{"compound": "Nd3Fe5O12", "space_group": "Ia-3d, no. 230", "method": "r2SCAN+U", "E_f [eV/atom]": -2.53}
{"compound": "PbYInBr6", "space_group": "P-31c, no. 163", "method": "r2SCAN+rVV10", "lead electric field gradient (V_zz) [×10²¹ V/m²]": 3.31, "asymmetry parameter of the electric field gradient at Pb": 0.00, "yttrium electric field gradient (V_zz) [×10²¹ V/m²]": -0.137, "asymmetry parameter of the electric field gradient at Y": 0.00, "indium electric field gradient (V_zz) [×10²¹ V/m²]": 0.74, "asymmetry parameter of the electric field gradient at In": 0.00}
{"compound": "MgCdSTe", "space_group": "R3m, no. 160", "method": "GGA-PBEsol", "C33 [GPa]": 72.91, "C44 [GPa]": 11.97, "Voigt-Reuss-Hill Poisson ratio ν_VRH": 0.351, "v_L (polycrystal) [km/s]": 3.870, "aggregate shear-wave velocity V_S [km/s]": 1.853, "elastic Debye temperature θ_D [K]": 203.7}
{"compound": "V5MoGe2", "space_group": "P-4m2, no. 115", "method": "linear response in PBEsol", "dimensionless e-ph coupling constant": 1.18}
{"compound": "RbZnMoF6", "space_group": "Imma, no. 74", "method": "r2SCAN+U", "VB effective density of states at 300 K [cm⁻³]": 2.7e+20, "energy offset ΔE to the next same-spin valence band [eV]": 0.09, "energy separation between the spin-up and spin-down valence-band maxima [eV]": 1.39}
{"compound": "body-centered cubic silver(I) phosphate", "method": "r²SCAN", "maximum electronic contribution to the Pockels coefficient [pm/V]": 2.38, "refr. index": 2.026, "experiment": "refractive index 1.975 (powder, at 589 nm, grain immersion in index oils)"}
{"compound": "MnThI6", "space_group": "P-31m, no. 162", "method": "r2SCAN+U+rVV10", "maximum spin moment within an atomic sphere [μB]": 4.62}
{"compound": "terbium sesquisulfide", "space_group": "Pnma, no. 62", "system": "neutral V_{S} defect, Wyckoff position 4c at (0.27, 0.25, 0.2), S-rich limit", "method": "r²SCAN", "defect formation energy without geometry optimisation [eV]": 3.59, "ΔM_tot (excluding 4f moments) [μB]": 0.0}
{"compound": "amorphous Zn51In37Ge12 oxide", "method": "r2SCAN+rVV10", "remark": "a learned potential made the glass", "mass density ρ_m [g cm⁻³]": 5.970, "E-modulus [GPa]": 95.441, "mean coordination of the cations": 4.722, "avg. bond length [Å]": 2.037, "formation energy per atom [eV/atom]": -1.679}
{"compound": "RbCaTmBr6", "space_group": "P-31c", "method": "HSE", "remark": "4f levels left out", "calculated electronic band gap [eV]": 6.05}
{"compound": "strontium yttrium oxide", "space_group": "Fd-3m, no. 227", "system": "Cl_{O} defect", "method": "HSE", "remark": "further charges may be stable", "transition level ε(+/0) measured from the VBM [eV]": 5.24, "transition level ε(+/0) measured down from the CBM [eV]": 0.04}
{"compound": "Hf2Mn4InGa2C3", "space_group": "Cmcm", "method": "r²SCAN", "bulk modulus B [GPa]": 107}
{"compound": "Co6BSn2", "space_group": "P-62m", "system": "on the lattice of Co6BGe2", "method": "GGA-PBEsol", "net spin moment [μB per atom]": 0.45}
{"compound": "Rb2TlPuCl6", "space_group": "P21/c, no. 14", "method": "r2SCAN+U", "average Bader volume per Rb atom [Å^3]": 29.7, "average Bader volume per Tl atom [Å^3]": 32.7, "average Bader volume per Pu atom [Å^3]": 20.4, "average Bader volume per Cl atom [Å^3]": 37.0}
{"compound": "AgAuIn2O4", "space_group": "P-6m2, no. 187", "system": "V_{Au} defect", "method": "r2SCAN with HSE06 band edges", "transition level ε(0/-) measured from the VBM [eV]": 0.42, "transition level ε(0/-) measured down from the CBM [eV]": 0.31}
{"compound": "Sr4TaVO8", "space_group": "Cmmm, no. 65", "method": "HSE", "high-frequency dielectric constant ε_∞": 4.00, "refr. index": 2.00, "birefringence magnitude": 0.024, "normal-incidence reflectivity from ε_∞": 0.111, "α_e [Å³ per formula unit]": 23.5}